Simulation summary

We ran DFT-r2SCAN on Au3Ga8Y3 (space group C2/m) and found that its formation energy is -0.6 eV per atom.
When MgO (space group Fm-3m) is calculated with r2SCAN+D3(BJ) (remark: without LO-TO splitting), the highest optical phonon frequency at Γ is 413 cm⁻¹. Measurements on it find a highest zone-centre phonon of 401 cm⁻¹ (rocksalt, powder, IR absorption).
When a (010)-oriented GeNbNi surface (space group Pnma) (t_film = 5.6 Å) is calculated with SG4, the WF is 4.5 eV.
We ran r2SCAN+rVV10 on FIrSe2 (space group P3m1) and found that its E above hull is 139 meV per atom, its cohesive energy of the solid is 4.18 eV per atom, its theoretical density is 7.68 g/cm³ and its formation energy with SOC is -0.701 eV per atom.
We ran DFT-r2SCAN on CdClO4Re (space group C2/m) and found that its electron DOS effective mass is 6.7 mₑ, its N_C (300 K) is 4.3e+20 cm⁻³, its energy separation between the two lowest conduction bands is 0.14 eV, its m_h is 6.9 mₑ, its m_h* (DOS) is 7.6 mₑ and its valence-band effective DOS at room temperature is 5.2e+20 cm⁻³.
We ran DFT-HSE06 on a substitutional phosphorus impurity at the germanium site complexed with a substitutional antimony impurity at the silicon site in zinc-blende Si0.5Ge0.5 (space group F-43m) (chemically ordered alloy) and found that its (+/0) thermodynamic transition level above the valence band edge is 0.60 eV and its (+/0) thermodynamic transition level below the conduction band edge is 0.50 eV.
When Ag2Ga4HgLa2Zn (space group C222) is calculated with GAM, the formation energy is -0.2 eV per atom.
When orthorhombic AsCu3S4 is calculated with DFT-r2SCAN, the density of states within about 0.4 eV of the Fermi energy is 0.115 states/eV per atom.
When a substitutional oxygen impurity at the phosphorus site in As3Be2Ge2P (space group C2) is calculated with DFT-HSE06, the (+/0) thermodynamic transition level above the valence band edge is 0.08 eV, the (+/0) thermodynamic transition level below the conduction band edge is 1.24 eV, the (0/-) thermodynamic transition level above the valence band edge is 0.76 eV, the (0/-) thermodynamic transition level below the conduction band edge is 0.56 eV, the (-/2-) thermodynamic transition level above the valence band edge is 1.18 eV and the (-/2-) thermodynamic transition level below the conduction band edge is 0.15 eV.
When holes in Ba3Si6O12N2 (space group P-3) is calculated with HSE06 + SOC, the absolute Seebeck coefficient S(T = 300 K) at doping level N = 1e+18 cm⁻³ is 670 uV/K, the absolute Seebeck coefficient S(T = 300 K) at doping level N = 1e+19 cm⁻³ is 473 uV/K, the absolute Seebeck coefficient S(T = 300 K) at doping level N = 1e+20 cm⁻³ is 284 uV/K and the absolute Seebeck coefficient S(T = 300 K) at doping level N = 1e+21 cm⁻³ is 121 uV/K.
We ran DFT-r2SCAN on Ba5N6Si2 (space group C2/m) and found that its E above hull is 34 meV per atom, its cohesive energy of the solid is 4.76 eV per atom and its theoretical density is 5.55 g/cm³.
We ran DFT-r2SCAN on Sc2Zn2Zr (space group P4/mbm) and found that its resistivity × MFP, worst axis is 30.0 ×10⁻¹⁶ Ω m² and its degree of spin polarization of the current is 17 %.
When CKNO (space group R3m) is calculated with DFT-r2SCAN, the formation energy is -1.1 eV per atom.
We ran r2SCAN+rVV10 on I4Na2RbTl (space group P2/m) and found that its ⟨q_Bader⟩(Rb) is 0.81 e, its ⟨q_Bader⟩(Na) is 0.87 e, its ⟨q_Bader⟩(Tl) is 0.59 e and its ⟨q_Bader⟩(I) is -0.79 e.
We ran r2SCAN+rVV10 with HSE06 band edges on Mn on Al's site in Al2Se3 (space group Cc) (site 4a at 0.03 0.25 0.5) and found that its E_ZPL (electron capture, initial charge 0) is 2.13 eV, its Franck–Condon shift for electron capture at charge 0 is 0.24 eV, its average vibrational quantum for electron capture by a centre of charge 0 is 39 meV and its peak emission energy E_em for electron capture at charge 0 (if radiative) is 1.89 eV.
When AsBO3 (space group P2_1/c) (T = 300 K) is calculated with r2SCAN+rVV10, the frequency at which the normalised accumulated lattice thermal conductivity for 100 nm crystallites reaches 50% is 53 cm⁻¹ and the frequency at which the normalised accumulated lattice thermal conductivity for 100 nm crystallites reaches 90% is 318 cm⁻¹.
When KLaS4Si (space group P2_1) (T = 300 K) is calculated with r2SCAN+rVV10, the frequency at which the normalised accumulated lattice thermal conductivity for 100 nm crystallites reaches 50% is 39 cm⁻¹ and the frequency at which the normalised accumulated lattice thermal conductivity for 100 nm crystallites reaches 90% is 244 cm⁻¹.
We ran DFT-HSE06 on Hg3S2Te (space group Cc) and found that its computed lowest direct bandgap is 0.12 eV.
When a substitutional phosphorus impurity at the silicon site (site 2 of 5) in Ge9Si5 (space group Cm) (1/15 substitution) is calculated with DFT-PBEsol, the computed max. energy gap near E_F is 0.399 eV and the computed HOMO-LUMO gap is 0.000 eV.
When Cu3S3SeV (space group R3m) (T = 300 K) is calculated with DFT-r2SCAN, the size of cubic forces relative to harmonic forces in per cent for classical thermal motion is 19, the percent 4-phonon contribution to τ⁻¹ of heat-carrying phonons is 13 and the tunnelling contribution as a percentage of thermal conductivity is 1.
We ran r2SCAN+rVV10 on Br2PtSe (space group P-1) and found that its formation energy is -0.3 eV per atom.
When an oxygen vacancy in K2O3Ti (space group Cmcm) (atomic position 8e: 0.37, 0, 0) is calculated with r2SCAN with HSE06 band edges (remark: further charges may be stable), the zero-phonon line for hole capture in charge state +1 is 2.82 eV, the Franck–Condon shift for hole capture at charge +1 is 1.34 eV, the mean energy of the phonons coupled to hole capture by a centre of charge +1 is 53 meV, the lower bound on the Huang–Rhys factor S for hole capture in charge state +1 is 25.1, the classical barrier ΔE_b for non-radiative hole capture in the +1 charge state is 0.41 eV and the peak emission energy E_em for hole capture at charge +1 (if radiative) is 1.48 eV.
When a native tellurium interstitial in Sc2Se2Te (space group Immm) is calculated with r2SCAN+rVV10 with HSE06 band edges, the N_unpaired (q = 0) is 0.00, the N_unpaired (q = -1) is 1 and the N_unpaired (q = -2) is 0.00.
When KAgSe (space group P63/mmc) is calculated with r2SCAN+rVV10, the principal EFG component V_zz at the Se site is -15.6 ×10²¹ V/m² and the Se-site field-gradient asymmetry parameter is 0.00.
When Mg2VO4 (space group I41/amd) is calculated with r2SCAN+U, the theoretical density is 3.76 g/cm³ and the signed distance to the hull of all other phases (positive above) is 43 meV per atom. When Mg2VO4 (spinel, Fd-3m) is measured, the density is 3.66 g/cm³ (X-ray density).
We ran DFT-HSE06 on CaInLaZn3 (space group P3m1) (cell parameters taken from BaLaZn3In) and found that its softest optical mode frequency at q = 0 (negative if unstable) is 52.71 cm⁻¹.
When AsNiTe (space group Pmn2_1) is calculated with DFT-r2SCAN, the softest optical mode frequency at q = 0 (negative if unstable) is 93.25 cm⁻¹.
We ran optB88-vdW on Al3B2N6Y (space group P3m1) (under 10 GPa) and found that its computed band-gap energy is 1.7 eV.
When AuGa2Pd8 (space group Immm) is calculated with DFT-r2SCAN, the computed band-gap energy is 0.0 eV.
When HfIr4Zn2Zr (space group I-4m2) is calculated with DFT-r2SCAN, the theoretical density is 15.60 g/cm³, the mean distance to the closest neighbouring atom is 2.695 angstrom, the length of lattice vector a is 6.115 angstrom, the unit-cell parameter c is 13.32 angstrom and the average bond length from Zr to its 8 closest atoms is 2.765 angstrom.
We ran DFT-r2SCAN on an isolated Sn solute atom in Cu4MgY (space group F-43m) (remark: it replaces Mg) and found that its solution energy at the solubility limit is 0.53 eV and its ΔV is 1.2 Å³ per solute atom.
We ran DFT-r2SCAN on HfMnZn4 (space group F-43m) and found that its total magnetic moment per atom is 0.0 Bohr magnetons per atom.